- Na₃PaNp₂Se₆ (#12): r2SCAN+rVV10 mean atomic volume 26.2 Å^3/atom
- C8H7ClO2 (P21/c): r2SCAN+rVV10 H–O nearest-neighbor distance 1.01 angstrom, C–H nearest-neighbor distance 1.08 angstrom, C–O nearest-neighbor distance 1.23 angstrom, nearest-neighbour spacing d(C–C) 1.39 angstrom, C–Cl nearest-neighbor distance 1.74 angstrom
- Ra₄Pd (#10): r2SCAN+rVV10 Ra–Pd nearest-neighbor distance 3.18 angstrom
- Zr5Co2 (C2/c): r²SCAN ρλ along the worst axis 42.7 ×10⁻¹⁶ Ω m²
- CuZn₂Ga₈ (#123): r²SCAN imaginary part of the interband dielectric function at 3 eV 6.9, imaginary part of the interband dielectric function at 5 eV 1.9
- Cu₃TaTeSe₃ (#160), absolute temperature 600 K: r²SCAN frequency at which the normalised accumulated lattice thermal conductivity for 100 nm crystallites reaches 50% 36 cm^-1, frequency at which the normalised accumulated lattice thermal conductivity for 100 nm crystallites reaches 90% 63 cm^-1
- åkermanite (dicalcium magnesium disilicate): rev-vdW-DF2 cell parameter a 7.842 angstrom, unit-cell parameter c 4.999 angstrom; vs experiment: a = 7.86, c = 5.024 Å (diffraction)
- Sr₃NiIr₂O₉ (#164): r2SCAN+U average Bader volume per Sr atom 15.9 Å^3, average Bader volume per Ni atom 8.0 Å^3, average Bader volume per Ir atom 10.7 Å^3, average Bader volume per O atom 11.9 Å^3
- Cs₂SnGe₃O₉ (#176): r²SCAN principal component of the electric field gradient at the cesium site 12.3 ×10²¹ V/m², EFG asymmetry parameter η at the Cs site 0.00, abs(C_Q) for Cs 1.02 MHz, maximum cesium nuclear quadrupole resonance (NQR) frequency 0.218 MHz, principal component of the electric field gradient at the tin site -2.48 ×10²¹ V/m², EFG asymmetry parameter η at the Sn site 0.00
- NaBa₃IrO₆ (#167): r²SCAN electron effective mass in the ab plane 8.4 m0, electron effective mass along the c axis 5.9 m0
- Be2Ge2As3P (C2), Be vacancy: r2SCAN with HSE06 band edges transition level ε(2+/+) measured from the VBM 0.23 eV, transition level ε(2+/+) measured down from the CBM 1.10 eV, transition level ε(−/2−) measured from the VBM 0.46 eV, transition level ε(−/2−) measured down from the CBM 0.86 eV
- SrCuScSe₃ (#11), F at the Se position (F_{Se}), at (0.55, 0.25, 0.84) on a 2e lattice site: r2SCAN with HSE06 band edges transition level ε(+/0) measured from the VBM 1.27 eV, transition level ε(+/0) measured down from the CBM 0.03 eV
- Ti₂CSb (#166), (11-20) slab, 9.6 Å thick film: HISS theoretical electronic band gap 0.00 eV
- ZrO₂ with a crystalline Pt₃W overlayer, with 7 interfacial O atoms per nm²: r2SCAN with HSE06 band edges (remark: a learned potential made the glass; doubtful) hole injection barrier 2.196 eV
- In₃GaPSb₃ (#38): MACE-MPA-0 (machine-learned potential) incompressibility 44 GPa
- Mg2Cd2HgTe5 (R3m): PET-MAD-S 1.6 (machine-learned potential) lowest zone-center optical phonon frequency (negative if imaginary) 13.36 cm^-1